formula	space group	case	functional	mean atomic volume [Å³/atom]	observed
Sr7Ti2O6(P2)(PO4)2	C2/m	no spin	r2SCAN+U	17	-
B6C2TaV3	#191	-	DFT (r2SCAN)	8	-
Cu2GeTe3	Pm	-	rev-vdW-DF2	24	-
brucite Mg(OH)2	P-3m1	-	r2SCAN+rVV10	8	volume = 8.20 Å³/atom (diffraction)
B4MoSc	#191	-	DFT (r2SCAN)	9	-
CdO7S2	#14	-	r2SCANh	15	-
Ruddlesden–Popper Sr3Ti2O7	I4/mmm	-	DFT (PBE)	13	volume = 12.92 Å³/atom (diffraction)
NaBeCl3	P-1	-	r2SCAN0	24	-
F4MnSn	#109	-	PBE+U	17	-
NpO3	#166	-	DFT (r2SCAN)	10	-
ScCrO3	R-3	-	r2SCAN+rVV10	11	-
InN3Ti4	#187	-	DFT (r2SCAN)	12	-